First-principles data

With DFT-r2SCAN, we obtain for Zr2RuPtSb2 in I-42d an elastic constant C11 of 235 GPa, an elastic constant C12 of 106 GPa, an elastic constant C13 of 105 GPa, an elastic constant C33 of 238 GPa, an elastic constant C44 of 70.8 GPa and an elastic constant C66 of 69.6 GPa. Calculations on amorphous SiO2/largely crystalline HfO2 with a mixed oxide layer of 75% Ti and 25% Dy with DFT-r2SCAN (remark: a learned potential made the glass) yield a threshold voltage shift of -0.011 V, an added stack thickness Δt of 2.475 Å and a formation energy E_f per cation (crystalline oxide reference) of 0.060 eV. Calculations on a (0 0 1) slab of Ba2P2TeO9 in P-1 (O termination above Ba) with DFT-r2SCAN yield a surface energy γ of 0.65 J/m². With mBEEF, we obtain for Co3Cu4Al7 in P4/mmm (remark: doubtful: it includes the strain energy of another functional's geometry) a formation energy per atom of -0.49 eV per atom. With DFT-HSE06, we obtain for Gd2USe5 in Pnma a theoretical E_g of 1.56 eV. With DFT-r2SCAN, we obtain for diamond (C) (-2.4% uniaxial strain along [111]) a lowest zone-centre optic mode frequency (negative when imaginary) of 1329 cm^-1, a ⟨ε_∞⟩ of 5.756, a static refractive index n(0) averaged over directions of 2.399 and a double refraction (n_e − n_o) of -0.057. When unstrained C (Fd-3m) is measured, the electronic permittivity is 5.7. When unstrained C (diamond, Fd-3m) is measured, the refractive index is 2.417 (visible light). When unstrained C (graphite, P63/mmc) is measured, the size of the birefringence is 0.5 (single crystal). Calculations on valence-band holes in K2SnO2 in P2_12_12_1 with r2SCAN + spin-orbit coupling yield a thermoelectric power at 300 K and a carrier density of 1e+18 cm⁻³ of 583 μV K⁻¹, a thermoelectric power at 300 K and a carrier density of 1e+19 cm⁻³ of 386 μV K⁻¹, a thermoelectric power at 300 K and a carrier density of 1e+20 cm⁻³ of 198 μV K⁻¹ and a thermoelectric power at 300 K and a carrier density of 1e+21 cm⁻³ of 62 μV K⁻¹. With r2SCAN+rVV10, we obtain for C7H8N2OS2 in P-1 a H–N nearest-neighbor distance of 1.03 Å, a C–H nearest-neighbor distance of 1.08 Å, a C–N nearest-neighbor distance of 1.29 Å, a C–O nearest-neighbor distance of 1.35 Å and a C–S nearest-neighbor distance of 1.67 Å. With DFT-r2SCAN, we obtain for Cu2SbF8 in C2/m a volume magnetization μ_0M of 0.081 T and a spin polarization P at the Fermi energy of -100 %. With DFT-r2SCAN, we obtain for Y6Mg23Cu in Fm-3m a shear modulus of 19.9 GPa, a Young's modulus of 51.9 GPa, a Poisson's ratio of 0.30, a theoretical density of 2.63 g cm⁻³, a bulk modulus under hydrostatic loading of 43.4 GPa and a universal anisotropic index of 1.6. With DFT-r2SCAN, we obtain for Mg2ZnGa3 in Fmmm a plasma frequency of 6.93 eV, a Fermi velocity v_F (rms) of 11.0 ×10⁵ m/s, a figure of merit ρ_0λ of 12.1 ×10⁻¹⁶ Ω m², an ω_p,min of 6.48 eV, a maximum plasma frequency of 7.49 eV and a ρλ product along the best axis of 10.9 ×10⁻¹⁶ Ω m². Calculations on a magnesium dopant on a lanthanum site in La3CuGeS7 in P6_3 with r2SCAN with HSE06 band edges (remark: further charges may be stable) yield an unpaired electron count at charge 0 of 1 and an unpaired electron count at charge -1 of 0.00. With r2SCAN+rVV10, we obtain for KGdSiS4 in P2_1 a formation energy per atom of -1.64 eV per atom. With r2SCAN with HSE06 band edges, we obtain for interstitial H in AgZn2GaO4 in I-42m (in equilibrium with the phases into which the crystal would decompose) a charge-state 0 formation energy (E_F at the VB maximum) of 1.39 eV. Calculations on a (1 1 1) slab of cubic Laves phase HoPt2 (3 Pt termination above Ho) with DFT-r2SCAN yield an electron work function of 4.89 eV. Calculations on an oxygen monovacancy in rhombohedral LaGaO3 in R-3c (in the growth that favours it most) with r2SCAN with HSE06 band edges yield a charge-state +2 formation energy (E_F at the VB maximum) of -4.83 eV, a charge-state +1 formation energy (E_F at the VB maximum) of -1.45 eV, a charge-state 0 formation energy (E_F at the VB maximum) of 2.00 eV, a charge-state -1 formation energy (E_F at the VB maximum) of 7.11 eV and a charge-state -2 formation energy (E_F at the VB maximum) of 12.02 eV. With DFT-HSE06, we obtain for CoPtO4 in P2_1/c a theoretical band gap in one spin channel of 2.14 eV. Calculations on Ge3Te4 in C2/m with r2SCAN+rVV10 yield a ρλ product along the least favorable axis of 29.1 ×10⁻¹⁶ Ω m². Calculations on LaMg2Ni9 in R-3m with DFT-r2SCAN yield an average Bader charge of La of 1.39 e, an average Bader charge of Mg of 1.59 e and an average Bader charge of Ni of -0.51 e. Calculations on AgUSe3 in R-3 with r2SCAN+rVV10 yield a convex hull distance ΔE_hull of 59 meV per atom, an atomisation energy per atom of 4.37 eV per atom, a theoretical density of 7.33 g cm⁻³ and a ΔH_f (incl. SOC) of -0.937 eV per atom. With DFT-r2SCAN, we obtain for CaScTiPt2 in I-4m2 an average QTAIM atomic volume of Ca of 14.7 Å^3, an average QTAIM atomic volume of Sc of 11.3 Å^3, an average QTAIM atomic volume of Ti of 12.4 Å^3 and an average QTAIM atomic volume of Pt of 33.9 Å^3. Calculations on TiCoGe in P6_3/mmc (on the lattice of MnCoGe) with PBEsol+DMFT yield a maximum long-time d-shell magnetic moment in the paramagnetic phase of 0.206 μ_B, a largest instantaneous d-shell magnetic moment of 1.607 μ_B and a quasiparticle mass enhancement of 1.359. With BLYP, we obtain for pyrochlore Yb2Ti2O7 a formation energy per atom of -3.16 eV per atom. With DFT-r2SCAN, we obtain for Sc4Sn3Ge in Pmm2 (-3% uniaxial strain along [001], other dimensions held) a theoretical E_g of 0.00 eV. With DD-PBE0, we obtain for CdSiF6 in R-3 (-2% biaxial strain in the (10-10) plane) a theoretical E_g of 11.35 eV. With r2SCAN+U+rVV10, we obtain for KNiInCl6 in P312 a m_e* (∥ ab) of 23 m0 and a c-axis electron effective mass of 14 m0. Calculations on cubic copper niobium selenide (110)/cubic silver hexafluoroantimonate (110) with r2SCAN+rVV10 with HSE06 band edges yield a valence band offset E_v(Cu3NbSe4) − E_v(AgSbF6) of 2.85 eV and a conduction band offset E_c(Cu3NbSe4) − E_c(AgSbF6) of 1.66 eV. With r2SCAN+rVV10 with HSE06 band edges, we obtain for tetragonal PrSF(001)/tetragonal lanthanum fluorosulfide (001), lattice match 2 (remark: 4f levels left out) a valence band offset E_v(PrSF) − E_v(LaSF) of 0.240 eV and a conduction band offset E_c(PrSF) − E_c(LaSF) of -0.0363 eV. Calculations on Sr6CdZr(BO3)6 in R-3 with DFT-r2SCAN yield a mean atomic volume of 12.6 A^3/atom. Calculations on PbSi4C5 in R3m with PET-OMat-S+D3(BJ) (machine-learned potential) (remark: without LO-TO splitting) yield an ω_max(Γ) of 926 cm^-1. Calculations on HfRuAl in Cmcm with DFT-r2SCAN yield a plasma frequency of 4.67 eV, a Fermi velocity v_F (rms) of 5.29 ×10⁵ m/s, a figure of merit ρ_0λ of 12.8 ×10⁻¹⁶ Ω m², an ω_p,min of 3.76 eV, a maximum plasma frequency of 5.81 eV and a ρλ product along the best axis of 9.52 ×10⁻¹⁶ Ω m². With r2SCAN with HSE06 band edges, we obtain for interstitial O in Hg2(AsO4)F in C2/c (in equilibrium with the phases into which the crystal would decompose) a charge-state +2 formation energy (E_F at the VB maximum) of 1.29 eV, a charge-state +1 formation energy (E_F at the VB maximum) of 1.45 eV, a charge-state 0 formation energy (E_F at the VB maximum) of 2.42 eV, a charge-state -1 formation energy (E_F at the VB maximum) of 4.15 eV and a charge-state -2 formation energy (E_F at the VB maximum) of 5.88 eV.